crystal	space group	system	functional	remark	result	experimental value
Hf2TiB2	Immm	-	DFT-r2SCAN	-	ε_1 at 633 nm 6.1; imaginary part of the dielectric function at 633 nm 19	-
BaRu2O8	C2/m	-	r2SCAN+DMFT at 600 K	-	sensitivity of the electrical resistivity to a factor-of-ten decrease in the assumed scattering rate 44 %; κ_el (DMFT, PM phase, T = 600 K) 1.7 W/(m·K); DMFT power factor in the paramagnetic state at 600 K 2.2 μW/(cm K²)	-
α-spodumene (LiAlSi2O6)	-	-	DFT-r2SCAN	-	Pugh's ductility index (B/G) 1.72; v_l 9.07 km s⁻¹; transverse speed of sound 5.19 km s⁻¹; mean acoustic wave velocity 5.77 km s⁻¹; Debye temperature T_D 804 K; minimum lattice thermal conductivity 2.4 W/(m·K)	longitudinal speed of sound 9.2 km/s (spodumene, single crystal, average over directions, extrapolated from high pressure to atmospheric, natural crystal, ultrasonic pulse), transverse speed of sound 4813 m/s (spodumene, isotropic Voigt-Reuss-Hill average from single-crystal elastic constants)
2D heterostructure GaS/MoTeSe	-	-	r2SCAN+rVV10 with HSE06 band edges	-	conduction band offset of GaS with respect to MoTeSe 0.642 eV	-
Zr3In2N2	P-3m1	-	r2SCAN+rVV10, with faces that a learned potential relaxed and DFT didn't	-	E_f (5 nm NP, from slabs relaxed by MLIP, not DFT) -1.055 eV per atom	-
half-Heusler HfIrBi	-	-	DFT-r2SCAN	-	shear elastic modulus 62.5 GPa; Young's modulus E 165 GPa; Poisson coefficient 0.32; mass per unit volume 14.6 g/cc; modulus of hydrostatic compression 151 GPa; universal anisotropy index (5G_V/G_R + K_V/K_R − 6) 0.00	-
Sc4AgCd3	P4/mmm	-	DFT-r2SCAN	-	bulk elastic modulus 77 GPa	-
Tl5UTe4	C2/m	-	r2SCAN+rVV10	-	Tl 6s orbital occupancy per atom 1.7; Tl 6s-band center vs. E_F (occupied states) -5.84 eV; Tl 6p orbital occupancy per atom 1.2; U 6d orbital occupancy per atom 2.1; U 5f orbital occupancy per atom 3.1; U 5f-band center vs. E_F (occupied states) -0.52 eV	-
MgSnN2	P-4m2	-	r2SCAN+rVV10	-	theoretical electronic band gap 1.27 eV	MgSnN2 (alloy, Fm-3m): band gap 2.3 eV
Ba5Pt2In	Immm	-	DFT-r2SCAN	-	Ba 5d projected DOS at the Fermi level (states/eV per Ba atom) 0.85; Pt 5d projected DOS at the Fermi level (states/eV per Pt atom) 0.095; In 5s projected DOS at the Fermi level (states/eV per In atom) 0.046; In 5p projected DOS at the Fermi level (states/eV per In atom) 1.18	-
rhombohedral KPrO2(0001) with a cubic BaF2(111) overlayer	-	-	r2SCAN+rVV10	-	work of separation per unit area 0.176 J m⁻²; closest atomic contact across the interface 2.80 Å; interface dipole (ID) 0.452 eV	-
(105) Rb4O surface	I4/mmm	-	r2SCAN+rVV10	-	γ_surf 0.16 J m⁻²	-
SrMg2RuGa	P4/mmm	-	DFT-r2SCAN	-	electronic DOS at the Fermi energy 0.32 per eV per atom	-
SrMg3S4	Cmmm	-	PBEsol+D3	-	theoretical electronic band gap 2.17 eV	-
hexagonal WS2(0001) with a hexagonal Pt2B(0001) overlayer	-	-	r2SCAN+rVV10	-	closest atomic contact across the interface 2.69 Å; interface dipole (ID) 0.541 eV	-
SrMnGe2O6	C2/c	-	r2SCAN+U	-	Pugh's ductility index (B/G) 2.09; v_l 5.85 km s⁻¹; transverse speed of sound 3.16 km s⁻¹; mean acoustic wave velocity 3.53 km s⁻¹; Debye temperature T_D 446 K; minimum lattice thermal conductivity 1.2 W/(m·K)	-
GdAsTe	Pnma	-	r2SCAN+rVV10	-	E_hull 0.0 meV per atom; E_coh 4.67 eV per atom; mass per unit volume 7.79 g/cc; SOC-corrected formation energy -1.378 eV per atom	-
Ba2SnAs2	P2_1/c	-	r2SCAN+rVV10	-	energy offset between the first and second valence bands 0.00 eV	-
LaBiAl2O6	Imm2	-	DFT-r2SCAN	signs depend on the cell's orientation	piezoelectric stress coefficient e15 2.39 C m⁻²; piezoelectric stress coefficient e24 0.86 C m⁻²; piezoelectric stress coefficient e31 1.94 C m⁻²; piezoelectric stress coefficient e32 1.25 C m⁻²; piezoelectric stress coefficient e33 3.04 C m⁻²	-
Nb5MoSn2	P-4m2	-	DFT-PBEsol	-	V/N 17.8 Å³ per atom	-
(010) ScTa2C3 surface	Immm	-	DFT-r2SCAN	on (010), next to C and Ta	kinetic barrier to dissociation of surface-bound H2 with the r2SCAN meta-GGA 0.73 eV; activation barrier E_a for dissociative adsorption of H2(g) calculated with the r2SCAN functional 0.56 eV; final-state energy for H2 dissociation onto adjacent sites (r2SCAN) 0.32 eV; r2SCAN transition-state energy for H2 dissociation 0.56 eV	-
Pt9ZnSb2	P4/mmm	-	DFT-r2SCAN	-	Pt 5d orbital occupancy per atom 9.1; Pt 5d-band center vs. E_F (occupied states) -3.58 eV; Zn 3d orbital occupancy per atom 10; Zn 3d-band center vs. E_F (occupied states) -7.38 eV; Sb 5s orbital occupancy per atom 1.7; Sb 5s-band center vs. E_F (occupied states) -10.50 eV	-
AlGeS	R-3m	-	r2SCAN+rVV10	-	Al RMS displacement per axis at 0 K 0.054 Å; Ge RMS displacement per axis at 0 K 0.044 Å; S RMS displacement per axis at 0 K 0.054 Å	-
W3Se4S2	P-6m2	-	r2SCAN+rVV10	-	W 5d orbital occupancy per atom 5.0; W 5d-band center vs. VBM (occupied states) -3.39 eV; Se 4p orbital occupancy per atom 4.2; Se 4p-band center vs. VBM (occupied states) -3.60 eV; S 3p orbital occupancy per atom 4.3; S 3p-band center vs. VBM (occupied states) -4.35 eV	-
(101) Cu2CdGeTe2S2 surface	C2	-	DFT-r2SCAN	-	γ_surf 0.40 J m⁻²	-
Bi3GaSe6	Cmc21	-	r2SCAN+rVV10	-	V/N 27.7 Å³ per atom	-
NbN	I41md	-	DFT-r2SCAN	-	V/N 10.9 Å³ per atom	NbN (Fm-3m): volume 10.47 Å³/atom (diffraction)
Al8Ta6O27F	P1	-	DFT-r2SCAN	-	bulk elastic modulus 214 GPa	-
CsK2Au3Bi2	R-3m	-	r2SCAN+rVV10 shifted to the HSE06 gap	-	theoretical absorption threshold measured from the band-gap energy 0.21 eV; direct absorption onset at α = 10 μm⁻¹ 1.76 eV; optical absorption coefficient for vertical transitions at a wavelength of 589 nm 35 per μm; ideal PCE at 0.5 μm absorber thickness (direct transitions only) 26.8 %	-
SrCa3Te2S2	Cmmm	+1.5% (001) biaxial strain, out-of-plane dimension fixed	DFT-r2SCAN	-	min. optical phonon freq. at Γ (imag. as negative) -61.00 1/cm; mean clamped-ion dielectric constant 5.099; static refractive index n(0) averaged over directions 2.258	-
1T-NbS2	-	-	optB86b-vdW	-	mass per unit volume 4.57 g/cc; decomposition energy (negative if stable) 35 meV per atom; density of states at the Fermi energy 0.59 per eV per atom	NbS2 (phase not stated): density 4.4 g/cm³
KIn(CO3)2	R-3	-	r2SCAN+SOC	-	valence-band spin-splitting energy 0.00 meV; spin-splitting parameter α of the valence band 0.00 eV Å; spin splitting of the conduction band 0.00 meV; conduction-band spin-splitting coefficient α 0.00 eV Å	-